Computed values

When Zn replacing Ag (site 2 of 3) in dyscrasite (Ag₃Sb) (space group Pmm2) (doped with 16.7% zinc and biaxially strained by -0.5% in the (001) plane) is calculated with DFT-PBEsol, the unit cell dimension a is 3.137 Å, the lattice parameter b is 4.660 Å, the length of lattice vector c is 5.152 Å, the average distance from the impurity site to the 12 nearest atoms is 2.984 Å and the per-atom volume change ΔV/V0 is 0.310 %.
We ran DFT-PBEsol on rhombohedral ScAl (space group R3̄m) (at a (111) biaxial strain of +4.5%) and found that its unit cell dimension a is 4.943 Å and its length of lattice vector c is 5.761 Å.
When Ti2AlC MAX phase (space group P63/mmc) (-1% biaxial strain in the (0001) plane) is calculated with DFT-PBEsol, the unit cell dimension a is 3.007 Å, the length of lattice vector c is 13.69 Å, the ρ_calc is 4.172 g cm⁻³, the average nearest-neighbor distance ⟨dNN⟩ is 2.276 Å, the minimum distance from Ti to its nearest neighbors is 2.080 Å and the maximum first-shell bond length around titanium is 2.080 Å. Experiment gives unstrained Ti2AlC (211 MAX phase, P63/mmc) a density of 4.1 g/cm³. Experiment gives unstrained Ti2AlC (P63/mmc) a = 3.04, c = 13.6 Å (powder, XRD).
We ran DFT-PBEsol on a sheet of ReWS₄ and found that its unit cell dimension a is 3.092 Å, its lattice parameter b is 5.457 Å, its average nearest-neighbor distance ⟨dNN⟩ is 2.382 Å, its distance between the outermost atomic planes is 3.296 Å and its mean bond length at the Re site for 6-fold coordination is 2.388 Å.
When Sb replacing Hf (site 2 of 4) in monoclinic Hf₆CN₅ (space group P2/m) (8.33% Sb doping) is calculated with DFT-PBEsol, the unit cell dimension a is 5.572 Å, the lattice parameter b is 3.218 Å, the length of lattice vector c is 7.865 Å, the average distance from the impurity site to the 6 nearest atoms is 2.360 Å and the per-atom volume change ΔV/V0 is 2.427 %.
We ran DFT-PBEsol on indium nitride (InN) (+3.6% [112̄0] uniaxial strain) and found that its unit cell dimension a is 3.525 Å, its length of lattice vector c is 5.652 Å, its ρ_calc is 6.868 g cm⁻³, its average nearest-neighbor distance ⟨dNN⟩ is 2.159 Å, its minimum distance from In to its nearest neighbors is 2.159 Å and its maximum first-shell bond length around indium is 2.167 Å. In the lab, unstrained InN (wurtzite, P63mc) shows a = 3.54 Å (298 K) and a density of 6810 kg/m³ (300 K).
We ran DFT-PBEsol on Pd (space group Fm-3m) (at 8 GPa) and found that its unit cell dimension a is 3.829 Å, its ρ_calc is 12.59 g cm⁻³, its average nearest-neighbor distance ⟨dNN⟩ is 2.707 Å, its minimum distance from Pd to its nearest neighbors is 2.707 Å, its maximum first-shell bond length around palladium is 2.707 Å and its ΔV/V0 is -3.497 %. Experiment gives Pd (Fm-3m) at ambient pressure a density of 12.02 g/cm³ (at STP). Experiment gives Pd (fcc, Fm-3m) at ambient pressure a = 3.89 Å.
We ran DFT-r2SCAN on rhombohedral TiWMoC₂ (space group R3m) and found that its unit cell dimension a is 3.021 Å, its length of lattice vector c is 22.10 Å, its ρ_calc is 10.03 g cm⁻³ and its average nearest-neighbor distance ⟨dNN⟩ is 2.116 Å.
We ran DFT-PBEsol on orthorhombic GeSb₂Se₂Te₂ (space group Imm2) and found that its unit cell dimension a is 5.802 Å, its lattice parameter b is 5.872 Å, its length of lattice vector c is 11.66 Å, its ρ_calc is 6.099 g cm⁻³ and its average nearest-neighbor distance ⟨dNN⟩ is 2.716 Å.
When ZnTe (space group F-43m) (at 1 GPa) is calculated with DFT-PBEsol, the unit cell dimension a is 6.031 Å, the ρ_calc is 5.843 g cm⁻³, the average nearest-neighbor distance ⟨dNN⟩ is 2.611 Å, the minimum distance from Zn to its nearest neighbors is 2.611 Å, the maximum first-shell bond length around zinc is 2.611 Å and the ΔV/V0 is -1.843 %. In experiments on ZnTe (F-43m) at ambient pressure, the density is 5.636 g/cm³ (300 K). In experiments on ZnTe (zincblende, F-43m) at ambient pressure, a = 6.101 Å (298 K).
When Al replacing Si (site 2 of 4) in monoclinic Ni₃IrSi₄ (space group Pm) (6.25% Al doping) is calculated with DFT-PBEsol, the unit cell dimension a is 5.217 Å, the lattice parameter b is 3.335 Å, the length of lattice vector c is 5.758 Å, the average distance from the impurity site to the 8 nearest atoms is 2.505 Å and the per-atom volume change ΔV/V0 is 0.333 %.
When delafossite copper gallium oxide is calculated with DFT-r2SCAN, the unit cell dimension a is 2.974 Å, the length of lattice vector c is 17.20 Å, the ρ_calc is 6.252 g cm⁻³, the average nearest-neighbor distance ⟨dNN⟩ is 1.890 Å and the mean bond length at the Ga site for 6-fold coordination is 1.992 Å. In the lab, it shows a = 3.028, c = 17.112 Å (diffraction) and a density of 6.034 g/cm³ (X-ray).
We ran DFT-PBEsol on tetragonal GaBAs₂ (space group P4̄m2) (-1.2% [110] uniaxial strain) and found that its unit cell dimension a is 3.635 Å, its length of lattice vector c is 5.378 Å, its ρ_calc is 5.384 g cm⁻³, its average nearest-neighbor distance ⟨dNN⟩ is 2.207 Å, its minimum distance from As to its nearest neighbors is 2.146 Å and its maximum first-shell bond length around arsenic is 2.387 Å.
We ran DFT-PBEsol on CdO (space group Fm-3m) (at 2 GPa) and found that its unit cell dimension a is 4.686 Å, its ρ_calc is 8.287 g cm⁻³, its average nearest-neighbor distance ⟨dNN⟩ is 2.343 Å, its minimum distance from Cd to its nearest neighbors is 2.343 Å, its maximum first-shell bond length around cadmium is 2.343 Å and its ΔV/V0 is -1.307 %. In the lab, CdO (Fm-3m) at ambient pressure shows a density of 8.15 g/cm³ (293 K, crystalline). In the lab, CdO (cubic, Fm-3m) at ambient pressure shows a = 4.695 Å.
When tetragonal titanium hydride is calculated with DFT-r2SCAN, the unit cell dimension a is 3.201 Å, the length of lattice vector c is 4.171 Å, the ρ_calc is 3.877 g cm⁻³ and the average nearest-neighbor distance ⟨dNN⟩ is 1.910 Å. Measurements on TiH2 (I4/mmm) find a = 4.44 Å (ε, face-centred tetragonal, face-centred tetragonal cell, cathodically formed hydride layer) and a density of 3.9 g/cm³ (tetragonal).
When hexagonal ScAuGe (space group P6₃mc) (pressurized to 10 GPa) is calculated with DFT-PBEsol, the unit cell dimension a is 4.232 Å, the length of lattice vector c is 6.527 Å, the ρ_calc is 10.32 g cm⁻³, the average nearest-neighbor distance ⟨dNN⟩ is 2.603 Å, the minimum distance from Au to its nearest neighbors is 2.515 Å and the maximum first-shell bond length around gold is 2.778 Å. Experimentally, ScAuGe (P63mc) at ambient pressure has a = 4.308, c = 6.846 Å (diffraction).